Task: give the experimental result for MnB2H8 (P-4n2, 22 atoms per cell, 295 K, diffraction).
Answer: cell volume V 187 Å³

Q: What cell volume V has been measured for CuAgSe (Pmmn, Z = 2, diffraction)?
A: 105 Å³.

Task: give the experimental result for CrBe2 (MgZn2 type, P63/mmc, 12 atoms per cell).
Answer: cell volume V 108 Å³

Q: What cell volume V has been measured for C8H6CdClN3O3S (P21, Z = 2, 100 K, diffraction)?
A: 531 Å³.

Task: give the experimental result for ZnGa6Pb5S15 (Ama2, 108 atoms per cell, 293 K, diffraction).
Answer: cell volume V 2480 Å³

Task: give the experimental result for Fe2SiO4 (Pnma, Z = 4, 296 K, diffraction).
Answer: cell volume V 307 Å³

Task: give the experimental result for CoH16C5N4ClO3 (Pca21, 120 atoms per cell, diffraction).
Answer: cell volume V 1020 Å³

Task: give the experimental result for YAlO3 (P63/mmc, 10 atoms per cell, diffraction).
Answer: cell volume V 123 Å³